trigonal BaZr6Ta2Sb4S24 [P-31m, no. 162]; DFT-r2SCAN; V/N: 30 Å³/atom
orthorhombic Sr2LaGa4 [Immm, no. 71]; DFT-r2SCAN; ħω_p: 2.35 eV; root-mean-square Fermi velocity: 3.33 ×10⁵ m/s; resistivity–mean free path product (ρλ): 31.2 ×10⁻¹⁶ Ω m²; lowest free-carrier plasma energy: 1.18 eV; largest principal value of ωp: 2.95 eV; resistivity–mean free path product along the best axis: 21.3 ×10⁻¹⁶ Ω m²
CdZnSe2 [Pmc21]; DFT-HSE06; calculated energy band gap: 1.8 eV; vs experiment: CdZnSe2 (alloy, F-43m): band gap 2.1 eV (experimental value quoted from Adachi's 2009 compilation)
monoclinic Li2CdSnTeSe3 [Cm, no. 8]; DFT-r2SCAN; formation enthalpy: -0.9 eV/atom
tetragonal NaCuC2 [P4/mmm, no. 123], -1% biaxial strain in the (110) plane; PET-OMAD-S (machine-learned potential); V/N: 17 Å³/atom
osbornite (titanium nitride); AM05; V/N: 9 Å³/atom; vs experiment: volume 9.49 Å³/atom (diffraction)
monoclinic Mg2Cd2Te3Se [C2, no. 5], at 300 K; r2SCAN+rVV10; phonon thermal conductivity: 4.1 W/(m·K); lattice thermal conductivity κ_pure of isotopically pure material: 4.1 W/(m·K); lattice thermal conductivity κL for 100 nm grains: 1.9 W/(m·K); phononic thermal diffusivity: 3.3 mm²/s; isochoric heat capacity Cv: 1.23 MJ/(m³ K); heat-capacity-weighted phonon–phonon linewidth in per cent of frequency: 1.5
cubic platinum digermanide (PtGe2) [Fm-3m, no. 225]; BEEF-vdW; elastic modulus C44: 7.60 GPa; Poisson's ratio (Hill): 0.453; isotropic aggregate VP: 3.411 km s⁻¹; transverse acoustic velocity vT in polycrystalline form: 1.005 km s⁻¹; Debye temperature from elastic constants: 127.6 K
Ca2Pd2Ga3 [C2/m]; DFT-r2SCAN; real part of the dielectric function at 633 nm: -3.6; imaginary relative permittivity (2nk) at 633 nm: 16
monoclinic Ta6NbMo2 [C2/m, no. 12]; DFT-r2SCAN; EFG tensor eigenvalue Vzz for Nb: 3.45 ×10²¹ V/m²; EFG asymmetry parameter η at the Nb site: 0.76; magnitude of e²qQ/h at the Nb site: 26.7 MHz; Nb NQR frequency ν_NQR (highest line): 4.23 MHz; EFG tensor eigenvalue Vzz for Mo: -2.68 ×10²¹ V/m²; EFG asymmetry parameter η at the Mo site: 0.24
tetragonal La2TiPd3Ge4 [P-4m2, no. 115]; DFT-r2SCAN; optical absorption per unit volume of a small spherical particle in water between 400 and 700 nm: 18 μm²/μm³; optical absorption per unit volume of a small spherical particle in water between 700 and 1350 nm: 5.2 μm²/μm³
Mo2TiS5Se [Cm]; r2SCAN+rVV10; calculated energy band gap: 0.0 eV
rhombohedral Na6CuGe2(0001) slab [R-3m, no. 166]; the study of adsorption in BEEF-vdW (on RPBE's structures); BEEF-vdW ensemble spread in ΔE_ads(OH): 0.40 eV; BEEF-vdW ensemble spread in ΔE_ads(OOH): 0.56 eV; σ_BEEF-vdW(ΔE_ads(OH) − ΔE_ads(OOH)): 0.22 eV
ScPdZn [Cmcm]; DFT-r2SCAN; EFG tensor eigenvalue Vzz for Sc: 1.42 ×10²¹ V/m²; EFG asymmetry parameter η at the Sc site: 0.17; magnitude of e²qQ/h at the Sc site: 7.55 MHz; Sc NQR frequency ν_NQR (highest line): 1.61 MHz; EFG tensor eigenvalue Vzz for Zn: 6.68 ×10²¹ V/m²; EFG asymmetry parameter η at the Zn site: 0.52
monoclinic CaC2N2Se2 [C2/c, no. 15], +3.6% uniaxial strain along [010], other dimensions held; DFT-PBEsol; softest optical mode frequency at q = 0 (negative if unstable): 35.31 cm-1
tetragonal Hf2CrNi [P4/mmm, no. 123]; DFT-r2SCAN; average QTAIM atomic volume of Hf: 15.3 Å³; average QTAIM atomic volume of Cr: 17.3 Å³; average QTAIM atomic volume of Ni: 17.6 Å³